Computed values

In the lab, Cu2MgSiS4 (Pmn21) shows a volume of 18.83 Å³/atom (293 K, diffraction) and a density of 3.392 g/cm³ (orthorhombic, from X-ray cell). Within r²SCAN, orthorhombic Cu2MgSiS4 (Pmn2_1) is found to have a volume at 300 K of 18.85 Å³/atom, a density at 300 K of 3.39 g/cm³, a static bulk modulus of 80 GPa, a bulk modulus at 0 K of 78 GPa, a bulk modulus at 300 K of 76 GPa and a heat capacity at constant pressure at 300 K of 176.0 J/(mol K).
Measurements on CaAl2O4 (P21/c) find a volume of 12.76 Å³/atom (diffraction) and a heat capacity of 120.8 J/(mol K) (298.15 K). Measurements on CaAl2O4 (orthorhombic) find a density of 2.98 g/cm³ (single crystal). Within r²SCAN, monoclinic monocalcium aluminate (CaAl2O4) (P2_1/m) is found to have a volume at 300 K of 10.46 Å³/atom, a density at 300 K of 3.58 g/cm³, a static bulk modulus of 168 GPa, a bulk modulus at 0 K of 162 GPa, a bulk modulus at 300 K of 160 GPa and a heat capacity at constant pressure at 300 K of 121.8 J/(mol K).
Within r2SCAN+rVV10, trigonal molybdenum sulfide selenide (MoSeS) (P-3m1) is found to have a volume at 300 K of 19.67 Å³/atom, a density at 300 K of 5.82 g/cm³, a static bulk modulus of 34 GPa, a bulk modulus at 0 K of 33 GPa, a bulk modulus at 300 K of 32 GPa and a heat capacity at constant pressure at 300 K of 66.0 J/(mol K).
hexagonal Sc3InN2 (P6_3/mmc) was studied in r²SCAN, where its volume at 300 K equals 15.30 Å³/atom, its density at 300 K equals 5.02 g/cm³, its static bulk modulus equals 129 GPa, its bulk modulus at 0 K equals 126 GPa, its bulk modulus at 300 K equals 124 GPa and its heat capacity at constant pressure at 300 K equals 126.0 J/(mol K).
In experiments on InSe (R3m), the density is 5.53 g/cm³ (rhombohedral), the bulk modulus is 24 GPa (γ, single crystal, single-crystal XRD) and the heat capacity is 49.42 J/(mol K) (298.15 K, adiabatic calorimetry). γ-indium monoselenide (InSe) (R3m) was studied in r2SCAN+rVV10, where its volume at 300 K equals 29.73 Å³/atom, its density at 300 K equals 5.41 g/cm³, its static bulk modulus equals 25 GPa, its bulk modulus at 0 K equals 25 GPa, its bulk modulus at 300 K equals 23 GPa and its heat capacity at constant pressure at 300 K equals 48.2 J/(mol K).
In experiments on Mn3WO6 (R-3), the volume is 11.96 Å³/atom (diffraction). rhombohedral Mn3WO6 (R-3) was studied in r2SCAN+U, where its volume at 300 K equals 12.12 Å³/atom, its density at 300 K equals 6.09 g/cm³, its static bulk modulus equals 136 GPa, its bulk modulus at 0 K equals 132 GPa, its bulk modulus at 300 K equals 128 GPa and its heat capacity at constant pressure at 300 K equals 204 J/(mol K).
As measured, SnS2 (P-3m1) has a bulk modulus of 27.9 GPa and a heat capacity of 70.12 J/(mol K) (298 K). As measured, SnS2 (α) has a density of 4.5 g/cm³. Within r²SCAN, cubic tin disulfide (SnS2) (Fd-3m) is found to have a volume at 300 K of 23.94 Å³/atom, a density at 300 K of 4.23 g/cm³, a static bulk modulus of 45 GPa, a bulk modulus at 0 K of 44 GPa, a bulk modulus at 300 K of 44 GPa and a heat capacity at constant pressure at 300 K of 68.4 J/(mol K).
Within r²SCAN, double perovskite strontium yttrium ruthenate (Sr2YRuO6) is found to have a volume at 300 K of 13.83 Å³/atom, a density at 300 K of 5.54 g/cm³, a static bulk modulus of 150 GPa, a bulk modulus at 0 K of 147 GPa, a bulk modulus at 300 K of 144 GPa and a heat capacity at constant pressure at 300 K of 206 J/(mol K).
In the lab, BaSi2O5 (Pnma) shows a volume of 15.05 Å³/atom (diffraction), a density of 3.7 g/cm³ (sanbornite (β, orthorhombic)) and a heat capacity of 32.05 cal/(mol K) (298 K). low-barium disilicate (BaSi2O5) was studied in r²SCAN, where its volume at 300 K equals 15.34 Å³/atom, its density at 300 K equals 3.70 g/cm³, its static bulk modulus equals 57 GPa, its bulk modulus at 0 K equals 56 GPa, its bulk modulus at 300 K equals 54 GPa and its heat capacity at constant pressure at 300 K equals 134.4 J/(mol K).
When InAs (F-43m) is measured, the volume is 27.79 Å³/atom (diffraction), the density is 5.66 g/cm³ (300 K), the bulk modulus is 61 GPa and the heat capacity is 47.4 J/(mol K) (300 K, listed as cv). Within r2SCAN+rVV10, 2H-indium arsenide (InAs) is found to have a volume at 300 K of 28.27 Å³/atom, a density at 300 K of 5.57 g/cm³, a static bulk modulus of 60 GPa, a bulk modulus at 0 K of 59 GPa, a bulk modulus at 300 K of 58 GPa and a heat capacity at constant pressure at 300 K of 47.6 J/(mol K).
tetragonal BeCN2 (I-42d) was studied in r²SCAN, where its volume at 300 K equals 9.56 Å³/atom, its density at 300 K equals 2.13 g/cm³, its static bulk modulus equals 89 GPa, its bulk modulus at 0 K equals 86 GPa, its bulk modulus at 300 K equals 86 GPa and its heat capacity at constant pressure at 300 K equals 55.2 J/(mol K).
Within r2SCAN+U, Mg6MnO8 (Fm-3m) is found to have a volume at 300 K of 9.91 Å³/atom, a density at 300 K of 3.67 g/cm³, a static bulk modulus of 152 GPa, a bulk modulus at 0 K of 146 GPa, a bulk modulus at 300 K of 144 GPa and a heat capacity at constant pressure at 300 K of 274 J/(mol K).
Within r²SCAN, hexagonal La3MnAlS7 (P6_3) is found to have a volume at 300 K of 23.30 Å³/atom, a density at 300 K of 4.29 g/cm³, a static bulk modulus of 60 GPa, a bulk modulus at 0 K of 58 GPa, a bulk modulus at 300 K of 56 GPa and a heat capacity at constant pressure at 300 K of 277 J/(mol K).
Within r²SCAN, orthorhombic SnGe3O8 (Immm) is found to have a volume at 300 K of 10.11 Å³/atom, a density at 300 K of 6.36 g/cm³, a static bulk modulus of 228 GPa, a bulk modulus at 0 K of 219 GPa, a bulk modulus at 300 K of 216 GPa and a heat capacity at constant pressure at 300 K of 211 J/(mol K).
In the lab, Ag2HgGeS4 (orthorhombic) shows a density of 5.629 g/cm³ (calculated from X-ray cell). tetragonal Ag2HgGeS4 (I-42m) was studied in r²SCAN, where its volume at 300 K equals 23.30 Å³/atom, its density at 300 K equals 5.50 g/cm³, its static bulk modulus equals 61 GPa, its bulk modulus at 0 K equals 60 GPa, its bulk modulus at 300 K equals 59 GPa and its heat capacity at constant pressure at 300 K equals 184.8 J/(mol K).
cubic Cd7ZnTe8 (F-43m) was studied in r2SCAN+rVV10, where its volume at 300 K equals 33.91 Å³/atom, its density at 300 K equals 5.73 g/cm³, its static bulk modulus equals 44 GPa, its bulk modulus at 0 K equals 43 GPa, its bulk modulus at 300 K equals 43 GPa and its heat capacity at constant pressure at 300 K equals 390 J/(mol K).